Calculations on 2H-SnS2 (P-3m1) (-1.5% biaxial strain in the (0001) plane) with rev-vdW-DF2 yield a lowest zone-center optical phonon frequency (negative if imaginary) of 200.4 1/cm, a directionally averaged lattice thermal conductivity κ_L at 300 K of 11.30 W m-1 K-1, a κ_ph(300 K) perpendicular to the c axis of 15.87 W m-1 K-1, a lattice thermal conductivity in the c direction at 300 K of 2.148 W m-1 K-1 and an orientation-averaged phonon thermal conductivity at 300 K for isotopically pure material of 11.57 W m-1 K-1. Experiment gives SnS2 (P-3m1) a thermal conductivity of 3.45 W/(m K) (nanostructure, 16 nm, in the basal plane, 295 K, microfabricated thermoelectric measurement platform). With r2SCAN+rVV10, we obtain for Hf(10-11)/cubic CdSe(110) a minimum interfacial distance of 2.60 Å and an interface dipole potential of -0.24 eV. Calculations on Al(111)/Ti2InN(0001) with r2SCAN+rVV10 yield an ideal work of separation of 3.70 J/m2, a minimum interfacial distance of 2.59 Å and a ΔΦ (film relative to the substrate) of -0.757 eV. Calculations on LaSF(001)/BaSrTi2O6(110) [perovskite (100)] with r2SCAN+rVV10 yield an ideal work of separation of 0.960 J/m2, a minimum interfacial distance of 2.57 Å and an interface dipole potential of -0.304 eV. With r2SCAN+rVV10 shifted to the HSE06 gap, we obtain for C11H10O4 (P-1) a RI (long-wavelength limit) of 1.74, an electronic part of the relative permittivity (ε_el) of 3.02, a refractive index at 589 nm of 1.78, a birefringence in the long-wavelength limit of 0.284, a Δn(589 nm) of 0.321 and a constringence of 22. Calculations on Bi2LiNa4Cs (P3m1) with GGA-PBEsol yield an average volume per atom of 34.6 Å³ per atom. Calculations on CuMgSr (Immm) with r²SCAN yield an electronic DOS at the Fermi energy of 0.57 per eV per atom. Calculations on PdPb2 on Si(001) with r2SCAN with HSE06 band edges (remark: this method failed its lab check) yield an E_c − E_F at the interface of 0.66 eV and an E_F − E_v at the interface of 0.46 eV.